First-principles data

At the SevenNet-l3i5 (machine-learned potential) level, WGeTi in I4mm shows a lowest Γ-point phonon frequency excluding acoustic modes (imaginary reported as negative) of 128.2 cm-1.
At the PET-OMAD-S (machine-learned potential) level, rock-salt TiN (uniaxial [111] strain of +2.4%, laterally clamped) shows a lowest Γ-point phonon frequency excluding acoustic modes (imaginary reported as negative) of 500.1 cm-1.
According to GGA-PBEsol, AlB2-type ScB2 has a lowest Γ-point phonon frequency excluding acoustic modes (imaginary reported as negative) of 426.3 cm-1, a phonon resistivity ρph perpendicular to c at room temperature of 7.458 μΩ·cm, a c-axis ρe-ph at room temperature of 8.712 μΩ·cm, a λep of 0.303 and a mean free path of electrons at room temperature of 13.80 nm. Experiment gives ScB2 (P6/mmm) a resistivity of 55 μΩ cm and a resistivity of 55 μΩ cm (293 K, approximate, read from a figure).
At the LDA level, ordered Ta0.5Nb0.5C in P-3m1 shows a lowest Γ-point phonon frequency excluding acoustic modes (imaginary reported as negative) of 79.76 cm-1.
At the PET-MAD-S 1.6 (machine-learned potential) level, Ag1 Al1 Ti2 in P3m1 shows a lowest Γ-point phonon frequency excluding acoustic modes (imaginary reported as negative) of 63.28 cm-1.
According to MACE-MPA-0 (machine-learned potential), Ge2 Nb1 O8 Sc1 in I-4 has a lowest Γ-point phonon frequency excluding acoustic modes (imaginary reported as negative) of 139.9 cm-1.
At the SevenNet-0 (machine-learned potential) level, Ge4 Ni3 Pd1 in Pm shows a lowest Γ-point phonon frequency excluding acoustic modes (imaginary reported as negative) of 64.28 cm-1.
At the LDA level, cubic perovskite CaTiO3 (under an applied pressure of 6 GPa) shows a lowest Γ-point phonon frequency excluding acoustic modes (imaginary reported as negative) of -137.7 cm-1.
According to rigid-ion Morse (force field), rutile GeO2 in P42/mnm (-3.6% biaxial strain in the (001) plane) has a lowest Γ-point phonon frequency excluding acoustic modes (imaginary reported as negative) of 214.8 cm-1.
At the GGA-PBEsol level, As2 Cd1 O6 in P-31m shows a lowest Γ-point phonon frequency excluding acoustic modes (imaginary reported as negative) of 133.5 cm-1, a lattice thermal conductivity at room temperature, averaged over x, y and z of 10.51 W/m·K and a lattice thermal conductivity perpendicular to the c axis at room temperature of 12.95 W/m·K.
At the LDA level, ordered SnS0.5Se0.5 in R-3m shows a lowest Γ-point phonon frequency excluding acoustic modes (imaginary reported as negative) of 51.62 cm-1.
According to PET-MAD-S 1.6 (machine-learned potential), TiRhAl2 in P-6m2 has a lowest Γ-point phonon frequency excluding acoustic modes (imaginary reported as negative) of 120.8 cm-1.
At the PET-MAD-S 1.6+D3(BJ) (machine-learned potential) level, Hf1 S1 Se1 in C2/m (under an applied pressure of 1.5 GPa) shows a lowest Γ-point phonon frequency excluding acoustic modes (imaginary reported as negative) of 56.21 cm-1.
According to GGA-PBEsol, wurtzite ZnS (uniaxial strain ε = -3% along [0001]) has a lowest Γ-point phonon frequency excluding acoustic modes (imaginary reported as negative) of 63.93 cm-1, a lattice thermal conductivity at room temperature, averaged over x, y and z of 39.95 W/m·K, a lattice thermal conductivity perpendicular to the c axis at room temperature of 40.80 W/m·K, a c-axis phonon thermal conductivity κph at room temperature of 38.23 W/m·K and a κl,avg (300 K, no isotope scattering) of 45.81 W/m·K. Measurements on unstrained ZnS (F-43m) find a thermal conductivity of 27 W/(m K) (300 K). Measurements on unstrained ZnS (phase not stated) find a thermal conductivity of 27 W/(m K) (grade ZnS(m)). Measurements on unstrained ZnS (wurtzite, P63mc) find a thermal conductivity of 27 W/(m K) (in the basal plane).
According to GGA-PBE, Fe1 N1 Na1 in P6_3mc (-0.5% (10-10) biaxial strain) has a lowest Γ-point phonon frequency excluding acoustic modes (imaginary reported as negative) of 54.49 cm-1.
According to r²SCAN, NaIn in Fd-3m (+2.4% biaxial strain in the (001) plane, other dimensions held) has a lowest Γ-point phonon frequency excluding acoustic modes (imaginary reported as negative) of 95.27 cm-1, a phonon resistivity ρph perpendicular to c at room temperature of 27.14 μΩ·cm, a c-axis ρe-ph at room temperature of 30.78 μΩ·cm, a λep of 0.263 and a mean free path of electrons at room temperature of 15.95 nm.